HSE06 predicts that rhombohedral BaTiO₃ (+2% uniaxial deformation along [0001], cell otherwise fixed) has a computed E_gap of 4.17 eV. In the lab, BaTiO3 (P4mm) shows a band gap of 3.3 eV (n-type).

HSE06 predicts that pseudowollastonite-type BaGeO₃ has a computed E_gap of 5.46 eV.

HSE06 predicts that KAuO₂ in Pmmm has a computed E_gap of 2.97 eV.

HSE06 predicts that Cu₂O in Pn3̄m (16 GPa) has a computed E_gap of 1.32 eV. As measured, Cu2O (Pn-3m) at ambient pressure has a band gap of 2.17 eV (300 K, direct).

r2SCAN gives Bi₂Se₃ in C2/m a computed E_gap of 1.32 eV. In the lab, Bi2Se3 (trigonal layered, R-3m) shows a band gap of 0.2 eV (optical measurement).

DD-r2SCANH with spin-orbit coupling predicts that Ba(PF₆)₂ in P3̄m1 has a computed E_gap of 14.46 eV.

HSE06 gives HgIBr in Pmmn a computed E_gap of 2.00 eV. Experimentally, HgIBr (alloy, Cmc21) has a band gap of 2.7 eV (approximate absorption edge from UV-vis diffuse reflectance).

GW (G0W0@PBEsol) gives ordered Ga₀.₅Al₀.₅N in P4/mmm a computed E_gap of 2.36 eV.

PBEsol predicts that L12 Pd₃Sn (at the lattice parameters of Pd₃Pb) has a computed E_gap of 0.00 eV.

HSE06 gives Rb₂AgAsCl₆ in Fm3̄m a computed E_gap of 2.15 eV.

HSE06@PBE predicts that a 2D form of BiSbSeTe₂ in R3m (1-layer) has a computed E_gap of 1.12 eV.

LDA gives MgSnO₂ in P4mm (4 GPa) a computed E_gap of 0.83 eV.

PBE gives Ca₂Pb in Fm3̄m a computed E_gap of 0.65 eV. As measured, Ca2Pb (phase not stated) has a band gap of 0.46 eV (298 K, from conductivity slope or optical absorption edge, not stated which).

BLYP+D3(BJ) predicts that cadmium thiogallate (CdGa₂S₄) has a computed E_gap of 2.42 eV. In experiments on it, the band gap is 3.44 eV (298 K, direct; nature of gap disputed, absorption).

PBE+D3(BJ) predicts that a 2D form of Bi₂Te₃ in R3̄m (number of layers: 2) has a computed E_gap of 0.56 eV. When Bi2Te3 (R-3m) is measured, the band gap is 0.1 eV (film, 2 layers, Scanning tunnelling spectroscopy).

GW (G0W0@r2SCAN) predicts that CdMoTeO₆ in P4̄2₁m (start: r²SCAN) has a computed E_gap of 5.07 eV. Experimentally, it has a band gap of 3.59 eV (tetragonal).

HSE06 gives BiSeCl in Pnma a computed E_gap of 2.36 eV.

HSEsol gives Cs₂Sb₃ in Fmmm a computed E_gap of 0.56 eV.

HSE06 predicts that CsDyCdSe₃ in Cmcm (remark: 4f levels left out) has a computed E_gap of 3.11 eV. Measurements on CsDyCdSe3 (Cmcm) find a band gap of 2.51 eV (single crystal, (001) face).

r2SCAN+U predicts that Ra5Mn2O9 in Imm2 has a computed E_gap of 1.56 eV.

PBE gives Ni3Si in Pm-3m (at 3 GPa) a computed E_gap of 0.00 eV. When Ni3Si (Pm-3m) at ambient pressure is measured, the band gap is 0 eV (metallic, no gap).

PBE gives NaCl-type NaI a computed E_gap of 3.74 eV. As measured, it has a band gap of 5.9 eV.

HSE06@PBE gives WZ InP a computed E_gap of 1.40 eV. When InP (P63mc) is measured, the band gap is 1.42 eV (nanostructure, 300 K, photoluminescence).

HSE06 predicts that fluorite CeO₂ (4 GPa) has a computed E_gap of 3.68 eV. As measured, CeO2 (Fm-3m) at ambient pressure has a band gap of 3.2 eV (approximate value).